[r2SCAN] tetragonal BiScSe in P4/nmm, #129: volume = 25.7 Å³/atom
[r2SCAN] rhombohedral Cr2Ti2CN3 in R-3m, #166, (11-20) surface plane, slab thickness = 4.4 Å: density of states within about 0.2 eV of the Fermi level = 0.440 states/eV per atom, spin polarisation near the Fermi level = 31.00 %, largest spin moment on one atom = 1.780 μB
[r2SCAN and HSE06] triclinic BaCuS2O8 in P-1, #2: static permittivity = 7.8
[r2SCAN+rVV10] rhombohedral N3S3F3 in R-3, #148: hole mass (in the ab plane) = 6.0 m_e, hole mass (along c) = 10 m_e
[DD-RSH-CAM] wurtzite AlN, As on the N site (As(N)) (remark: further charges may be stable): transition level above valence band (+4/+3) = 0.25 eV, transition level below conduction band (+4/+3) = 6.22 eV, transition level above valence band (+3/+1) = 1.09 eV, transition level below conduction band (+3/+1) = 5.38 eV, transition level above valence band (+1/0) = 1.77 eV, transition level below conduction band (+1/0) = 4.70 eV
[r2SCAN] monoclinic W7V5 in C2/m, #12: bulk modulus = 265 GPa
[MS-PBEl] tetragonal Rh2PdS4 in I41/amd, #141: density of states within about 0.4 eV of the Fermi level = 0.573 states/eV per atom
[HSE06+D3] C22H18B2 in P21/c, at 2 GPa: longest distance from H to its first shell of neighbours = 1.094 Å, change in volume = -11.55 %
[r2SCAN] cubic RuMnNbTi in F-43m, #216, (110) surface plane, slab thickness = 8.6 Å (remark: doubtful: a missing or small moment may come from starting with too little spin, or none): density of states within about 0.2 eV of the Fermi level = 0.702 states/eV per atom
[r2SCAN] tetragonal Pt5Pd4Rh in P4/mmm, #123: site moments (Rh) = 1.08 μB
[HSE06] tetragonal CuPtCo in I4mm, #107, (100) surface plane, slab thickness = 6.7 Å: work function = 4.37 eV
[r2SCAN+rVV10] rhombohedral LaNaSeS in R3m, #160: energy above hull = 4 meV/atom, cohesive energy = 4.85 eV/atom, density = 4.27 g/cm³
[vdW-DF-cx] trigonal La2CI2 in P-3m1, #164: shear modulus (Hill average) = 17.43 GPa, Young's modulus (Hill average) = 44.16 GPa, elastic constant C11 = 77.34 GPa, elastic constant C12 = 27.29 GPa, elastic constant C13 = 12.17 GPa
[HSE06+D3(BJ)] monoclinic C6HBr2N3O6 in C2, #5, at a pressure of 4.5 GPa: calculated band gap = 3.18 eV
[HSE06 + SOC] Ga4As3N in P-43m, electrons: Seebeck coefficient at 900 K (doping 1e+18 per cm³) = -9 μV/K, Seebeck coefficient at 900 K (doping 1e+19 per cm³) = -25 μV/K, Seebeck coefficient at 900 K (doping 1e+20 per cm³) = -87 μV/K
[r2SCAN] tetragonal NbHfN in P4/nmm, #129: energy of formation = -1.23 eV/atom
[BEEF-vdW] NaInTe2 in P-3m1: volume = 31.6 Å³/atom; vs measured: NaInTe2 (I4/mcm): volume 31.53 Å³/atom (diffraction)
[r2SCAN+D3(BJ)] monoclinic PtTiTe4 in P2/m, #10: mean distance from the Te site to its 3 nearest neighbours = 2.741 Å
[r2SCAN+rVV10] monoclinic C4H4N8 in P21/c, #14: mean Bader basin volume (C) = 8.0 Å³, mean Bader basin volume (H) = 5.1 Å³, mean Bader basin volume (N) = 13.1 Å³
[r2SCAN] orthorhombic Ga5Tb3 in Pnma, #62: plasma frequency = 2.22 eV, rms Fermi velocity = 2.96 ×10⁵ m/s, resistivity times mean free path = 32.5 ×10⁻¹⁶ Ω m², lowest plasma frequency = 1.98 eV, highest plasma frequency = 2.50 eV, resistivity times mean free path along best axis = 26.3 ×10⁻¹⁶ Ω m²
[r2SCAN shifted to the HSE06 gap] triclinic SrI2O6 in P-1, #2: onset of direct absorption at 1 per μm = 5.14 eV, calculated onset above band gap = 0.14 eV, onset of direct absorption at 10 per μm = 5.31 eV, direct absorption at 589 nm = 0.00 per μm, efficiency of an ideal solar cell 0.5 μm thick by direct absorption = 0.0 %
[r2SCAN with HSE06 band edges] Sr6CaZr(BO3)6 in R-3, interstitial H, in the growth that favours it most: formation energy with Fermi level at valence band top (charge +1) = -1.69 eV, formation energy with Fermi level at valence band top (charge -1) = 5.72 eV
[r2SCAN+rVV10] melt-quenched amorphous Si28.8Na3.5Zr2.8O64.9 (remark: a learned potential made the glass): density = 2.472 g/cm³, Young's modulus = 68.512 GPa, mean coordination of the cations = 4.244, mean bond length = 1.783 Å, formation energy = -2.977 eV/atom
[r2SCAN] tetragonal MnTcCeSi2 in I-4m2, #119: plasma frequency = 2.27 eV, rms Fermi velocity = 2.61 ×10⁵ m/s, resistivity times mean free path = 28.4 ×10⁻¹⁶ Ω m², spin polarisation of current = -13 %
[PBEsol] orthorhombic NiRhSr in Imma, #74: density of states within about 0.2 eV of the Fermi level = 0.849 states/eV per atom, shear modulus (Hill average) = 45.80 GPa, Young's modulus (Hill average) = 120.3 GPa, Drude plasma energy (mean over directions) = 3.684 eV, resistivity times mean free path, ρλ (mean over directions) = 13.47 10⁻¹⁶ Ω m², Poisson's ratio (Hill average) = 0.314
[HSE06] delafossite AlAgO2 in R-3m, #166: calculated band gap = 2.84 eV; vs measured: optical gap 3.6 eV (powder, diffuse reflectance)
[r2SCAN] tetragonal PdMoTiHf in P4mm, #99, (001) plane strained biaxially by +3.6%, remaining dimensions unchanged: density of states within about 0.2 eV of the Fermi level = 0.707 states/eV per atom, mean Fermi velocity = 3.825 10⁵ m/s, energy relative to the unstrained cell = 49.57 meV/atom, mean in-plane stress, positive in tension = 12.27 GPa
[PBEsol] orthorhombic CdLi2Co6Si3 in Cmmm, #65, fixed Co6Zn2CdSi3 cell: largest spin moment on one atom = 0.150 μB
[r2SCAN] monoclinic PuURbO6 in C2/m, #12: effective density of valence states at 300 K = 2.7e+20 per cm³, distance to the next valence band of its spin = 0.00 eV, distance to the valence top of the other spin = 0.86 eV
[r2SCAN + SOC] tetragonal GaZn2AgSe4 in I-42m, #121: undoped carriers of each sign (900 K) = 1.7e+16 per cm³
[HSE06+BSE] orthorhombic LuOBr in Pmmn, #59, fixed ScOBr cell (remark: doubtful): binding energy of the lowest direct exciton = 0.721 eV, refractive index at 589 nm with excitons = 2.074
[r2SCAN] rhombohedral BiTb3Li4S8 in R-3m, #166: mean Bader basin volume (Li) = 4.0 Å³, mean Bader basin volume (Tb) = 15.8 Å³, mean Bader basin volume (Bi) = 20.6 Å³, mean Bader basin volume (S) = 31.2 Å³